* LaHgSi in Cmcm: DFT-r2SCAN reflectance at 450 nm 49 %, reflectance at 550 nm 60 %, reflectance at 633 nm 63 %, reflectance at 650 nm 62 %
* cubic RuAl(110) on cubic Y3Al5O12(110): r2SCAN+rVV10 minimum interfacial distance 1.91 Å
* stibnite Sb2S3, Si replacing Sb (SiSb) (3-fold site), site fraction 1/16: BEEF-vdW calculated maximum gap around the Fermi energy 0.712 eV, calculated energy separation between the highest filled and lowest empty states 0.712 eV [observed: undoped Sb2S3 (Pnma): band gap 1.62 eV]
* MnPd2Zn in I4/mmm: DFT-r2SCAN real part of the dielectric function at 633 nm -4.4, imaginary part of the dielectric function at 633 nm 28
* La9ErO15 in P1: DFT-HSE06 V/N 16.0 Å³/atom
* Be2Te7Cl6 in Pnnm, S replacing Cl (SCl), Wyck. 8h, x/a = 0.14, y/b = 0.15, z/c = 0.15: DFT-HSE06 (remark: further charges may be stable) transition level (+/−) above E_v 0.49 eV, transition level (+/−) below E_c 1.31 eV
* TaV3C2As2 in P3m1: DFT-r2SCAN L* 77, redness (a*) -1, CIE b* 9, chroma in the CIE L*a*b* colour space 9
* Y2O3 in Pnma, treated as non-magnetic: r2SCAN+U V/N 14.1 Å³/atom [observed: Y2O3 (Ia-3): volume 14.89 Å³/atom (diffraction)]
* CaYSe2 in P4/mmm: DFT-HSE06 calculated E_g 0.00 eV
* SrAcGaO4 in I4mm: DFT-r2SCAN lowest zone-center optical phonon frequency (negative if imaginary) 97.29 cm⁻¹, direction-averaged optical dielectric constant 4.085, mean long-wavelength refractive index 2.021, birefringence (n_e − n_o) 0.010
* orthorhombic GeSe(001) covered by orthorhombic YF3(010): r2SCAN+rVV10 with HSE06 band edges E_v(YF3) - E_v(GeSe) -5.61 eV, E_c(YF3) - E_c(GeSe) 3.37 eV
* Sc2ZnAl3 in Pmm2: DFT-r2SCAN EFG tensor eigenvalue V_zz for Zn 4.85 ×10²¹ V/m², η of the EFG at Zn 0.14, absolute value of eQV_zz/h at the zinc nucleus 14.3 MHz, highest-frequency Zn NQR line 4.28 MHz
* zinc-blende ZnS in F-43m: r2SCANh calculated E_g 3.37 eV [observed: band gap 3.6 eV (β, 0 K)]
* SnGe2O6 in P-31m: DFT-HSE06 calculated E_g 3.46 eV
* pre-perovskite PbTiO3, O vacancy defect (VO), lattice site 8h, frac. coords 0.26 0.55 0, in the growth limit where the defect forms most readily: r2SCAN with HSE06 band edges formation energy with the Fermi level at midgap 0.27 eV
* Nb6CP2 in C2/m: DFT-r2SCAN niobium 4d density of states at the Fermi energy per eV per niobium atom 0.54, carbon 2p density of states at the Fermi energy per eV per carbon atom 0.075, phosphorus 3p density of states at the Fermi energy per eV per phosphorus atom 0.080